Computed values

r2SCAN gives monoclinic GaNbO4 (C2/m, #12) ((001) biaxial strain, ε = -1.5%) a mean atomic volume of 12.2 Å³/atom. Experimentally, unstrained GaNbO4 (C2) has a volume of 12.59 Å³/atom (diffraction).

r2SCAN gives hexagonal Mg2TiB6 (P6/mmm, #191) a mean atomic volume of 9.2 Å³/atom.

r2SCAN+D3(BJ) gives monoclinic B2S2Te9 (C2, #5) a mean atomic volume of 29.2 Å³/atom.

SevenNet-l3i5 (machine-learned potential) gives tetragonal TiCoSi (P4/nmm, #129) a mean atomic volume of 13.3 Å³/atom.

GFN1-xTB (tight binding) predicts that AlRu7 (P2/m) has a mean atomic volume of 13.6 Å³/atom.

r2SCAN predicts that tetragonal CoNiAs (P4/nmm, #129) has a mean atomic volume of 12.2 Å³/atom.

r2SCAN gives Ba2PrSbO6 (R-3) a mean atomic volume of 16.0 Å³/atom.

r2SCAN predicts that LaBiSe (P4/nmm) has a mean atomic volume of 29.8 Å³/atom.

r2SCAN gives ScCo3Al2 (P-3m1) a mean atomic volume of 12.6 Å³/atom.

r2SCAN predicts that tetragonal Zr2Pd2InBi (I-42d, #122) has a mean atomic volume of 22.1 Å³/atom.

r2SCAN+U gives cubic CaCu3Ge4O12 (Im-3, #204) a mean atomic volume of 9.4 Å³/atom.

r2SCAN+U gives triclinic Ca2CrF8 (P-1, #2) a mean atomic volume of 13.0 Å³/atom.

r2SCAN+rVV10 predicts that monoclinic Ga5As3Te3 (Cm, #8) has a mean atomic volume of 26.0 Å³/atom.

r2SCAN gives orthorhombic Ta3Ru4Sn (Pmmm, #47) a mean atomic volume of 15.9 Å³/atom.

PBEsol gives tetragonal ordered Mg0.5Zn0.5PbSe2 (I-4, #82) a mean atomic volume of 30.5 Å³/atom.

r2SCAN predicts that tetragonal Hf2RuZn (P4/mmm, #123) has a mean atomic volume of 17.3 Å³/atom.

PET-OMat-S (machine-learned potential) predicts that tetragonal ordered RbCl0.8I0.2 (I4/mmm, #139) has a mean atomic volume of 41.1 Å³/atom.

LDA predicts that Cd2SSe (P-4m2) has a mean atomic volume of 25.7 Å³/atom.

r2SCAN predicts that trigonal B6P2AsSb3 (P3m1, #156) ((10-10) biaxial strain, ε = -1.6%) has a mean atomic volume of 14.8 Å³/atom.

r2SCAN predicts that orthorhombic Mn6CoRu (Cmmm, #65) has a mean atomic volume of 13.5 Å³/atom.

r2SCAN predicts that rhombohedral Sc8Ge3Te4S (R-3m, #166) has a mean atomic volume of 22.9 Å³/atom.

PET-MAD-S 1.6 (machine-learned potential) gives Mg2Cu3Zn3 (Amm2) a mean atomic volume of 14.2 Å³/atom.

r2SCAN predicts that CdTe has a mean atomic volume of 35.3 Å³/atom. Experimentally, it has a volume of 34.01 Å³/atom (diffraction).

r2SCAN+D3(BJ) gives GaSe (I4/mmm) a mean atomic volume of 20.1 Å³/atom. In the lab, GaSe (P63/mmc) shows a volume of 24.13 Å³/atom (diffraction).

r2SCAN predicts that cubic Fe4B (Pm-3m, #221) has a mean atomic volume of 11.6 Å³/atom.

r2SCAN gives tetragonal BaCu2InS4 (I-42m, #121) a mean atomic volume of 22.3 Å³/atom.

r2SCAN predicts that Pd5Sb (C2/m) has a mean atomic volume of 15.7 Å³/atom.

r2SCAN gives monoclinic ordered Mg0.5Hg0.5Te (C2/m, #12) a mean atomic volume of 31.7 Å³/atom.

PBEsol predicts that monoclinic LaLu2Y3Bi6 (C2/m, #12) has a mean atomic volume of 30.7 Å³/atom.

r2SCAN predicts that Heusler CuAuZn2 has a mean atomic volume of 14.1 Å³/atom. In experiments on it, the volume is 14.38 Å³/atom (diffraction).

r2SCAN gives orthorhombic Ti2Ta2VB6 (Cmmm, #65) a mean atomic volume of 10.0 Å³/atom.

r2SCAN predicts that orthorhombic Y2MoO5 (Pnma, #62) has a mean atomic volume of 13.9 Å³/atom.